[r2SCAN+U] ferrous sulphite (space group R-3): G-modulus = 30.4 GPa, Young modulus = 80.5 GPa, Poisson's ratio (μ) = 0.32, calculated density = 3.67 g/cm3, bulk modulus −V(∂P/∂V) = 76.5 GPa, elastic anisotropy (universal index) = 0.61
[r2SCAN+rVV10] cubic antiperovskite Ba3SnO: G-modulus = 29 GPa, Young modulus = 71 GPa
[r²SCAN] Cu2GaAl2 (space group Pmmn): G-modulus = 65.4 GPa, Young modulus = 164 GPa, Poisson's ratio (μ) = 0.26, calculated density = 5.71 g/cm3, bulk modulus −V(∂P/∂V) = 111 GPa, elastic anisotropy (universal index) = 0.86
[r²SCAN] BaGaSn2 (space group P21/m): G-modulus = 16.4 GPa, Young modulus = 43.4 GPa, Poisson's ratio (μ) = 0.32, calculated density = 6.06 g/cm3, bulk modulus −V(∂P/∂V) = 39.9 GPa, elastic anisotropy (universal index) = 2.0
[r²SCAN] YMg5 (space group P4/mmm): G-modulus = 26.3 GPa, Young modulus = 64.8 GPa, Poisson's ratio (μ) = 0.23, calculated density = 2.41 g/cm3, bulk modulus −V(∂P/∂V) = 40.6 GPa, elastic anisotropy (universal index) = 2.5
[r²SCAN] RbPaN2 (space group R-3m): G-modulus = 45 GPa, Young modulus = 118 GPa
[r2SCAN+rVV10] Sc3AsTe3 (space group P21/m): G-modulus = 32.5 GPa, Young modulus = 80.5 GPa, Poisson's ratio (μ) = 0.24, calculated density = 5.28 g/cm3, bulk modulus −V(∂P/∂V) = 51.5 GPa, elastic anisotropy (universal index) = 0.31
[r2SCAN+U] TlNiP3O9 (space group R3): G-modulus = 34 GPa, Young modulus = 82 GPa
[r²SCAN] Ca6AgAl (space group I4/mmm): G-modulus = 14.8 GPa, Young modulus = 36.9 GPa, Poisson's ratio (μ) = 0.25, calculated density = 2.28 g/cm3, bulk modulus −V(∂P/∂V) = 24.2 GPa, elastic anisotropy (universal index) = 0.70
[r²SCAN] TaCo5Ga4 (space group P4/mmm): G-modulus = 92.7 GPa, Young modulus = 236 GPa, Poisson's ratio (μ) = 0.28, calculated density = 10.2 g/cm3, bulk modulus −V(∂P/∂V) = 175 GPa, elastic anisotropy (universal index) = 0.46
[r2SCAN+U] chromium(III) tantalate (space group Cmmm): G-modulus = 118 GPa, Young modulus = 304 GPa, Poisson's ratio (μ) = 0.29, calculated density = 7.57 g/cm3, bulk modulus −V(∂P/∂V) = 232 GPa, elastic anisotropy (universal index) = 1.9; vs lab value: CrTaO4 (alloy, P42/mnm): shear modulus 107 GPa, Young's modulus 268 GPa, bulk modulus 181 GPa
[r²SCAN] La2CoGaC (space group P4/mmm): G-modulus = 43.9 GPa, Young modulus = 112 GPa, Poisson's ratio (μ) = 0.27, calculated density = 6.48 g/cm3, bulk modulus −V(∂P/∂V) = 81.6 GPa, elastic anisotropy (universal index) = 1.2
[r²SCAN] La5GaAl2 (space group I4/mcm): G-modulus = 21.6 GPa, Young modulus = 55.4 GPa, Poisson's ratio (μ) = 0.28, calculated density = 5.64 g/cm3, bulk modulus −V(∂P/∂V) = 41.7 GPa, elastic anisotropy (universal index) = 0.56
[r2SCAN+rVV10] La4CSe2S (space group P2/m): G-modulus = 45.8 GPa, Young modulus = 116 GPa, Poisson's ratio (μ) = 0.27, calculated density = 6.12 g/cm3, bulk modulus −V(∂P/∂V) = 82.6 GPa, elastic anisotropy (universal index) = 1.1
[r²SCAN] Ag3ZnIn (space group P21/m): G-modulus = 27 GPa, Young modulus = 74 GPa
[r²SCAN] ZrRh4Zn2Si (space group P4/mmm): G-modulus = 82.2 GPa, Young modulus = 218 GPa, Poisson's ratio (μ) = 0.33, calculated density = 9.79 g/cm3, bulk modulus −V(∂P/∂V) = 209 GPa, elastic anisotropy (universal index) = 0.47
[r²SCAN] PbFCl-type samarium oxide chloride: G-modulus = 41.0 GPa, Young modulus = 106 GPa, Poisson's ratio (μ) = 0.29, calculated density = 6.26 g/cm3, bulk modulus −V(∂P/∂V) = 83.5 GPa, elastic anisotropy (universal index) = 0.69
[r2SCAN+rVV10] C13H12N2O (space group P-1): G-modulus = 6.0 GPa, Young modulus = 15.6 GPa, Poisson's ratio (μ) = 0.31, calculated density = 1.43 g/cm3, bulk modulus −V(∂P/∂V) = 13.1 GPa, elastic anisotropy (universal index) = 2.2
[r²SCAN] Sr2Ag2Zn3 (space group C2/m): G-modulus = 16.5 GPa, Young modulus = 43.2 GPa, Poisson's ratio (μ) = 0.31, calculated density = 5.63 g/cm3, bulk modulus −V(∂P/∂V) = 37.0 GPa, elastic anisotropy (universal index) = 1.1
[r²SCAN] Ni2AuSn2Sb2 (space group R-3m): G-modulus = 29.0 GPa, Young modulus = 79.3 GPa, Poisson's ratio (μ) = 0.37, calculated density = 9.32 g/cm3, bulk modulus −V(∂P/∂V) = 97.8 GPa, elastic anisotropy (universal index) = 1.4
[r²SCAN] Sc5Pd4Al (space group P4/mmm): G-modulus = 42.4 GPa, Young modulus = 113 GPa, Poisson's ratio (μ) = 0.33, calculated density = 6.18 g/cm3, bulk modulus −V(∂P/∂V) = 109 GPa, elastic anisotropy (universal index) = 0.27
[r²SCAN] La2Rh3IrP4 (space group P-4m2): G-modulus = 77.2 GPa, Young modulus = 201 GPa, Poisson's ratio (μ) = 0.30, calculated density = 8.86 g/cm3, bulk modulus −V(∂P/∂V) = 166 GPa, elastic anisotropy (universal index) = 0.16
[r²SCAN] Rh3ZnAl2 (space group P4/mmm): G-modulus = 112 GPa, Young modulus = 285 GPa, Poisson's ratio (μ) = 0.27, calculated density = 8.97 g/cm3, bulk modulus −V(∂P/∂V) = 209 GPa, elastic anisotropy (universal index) = 0.04
[r²SCAN] Ni3Ge2S2 (space group R-3m): G-modulus = 40.2 GPa, Young modulus = 105 GPa, Poisson's ratio (μ) = 0.31, calculated density = 6.30 g/cm3, bulk modulus −V(∂P/∂V) = 87.7 GPa, elastic anisotropy (universal index) = 0.83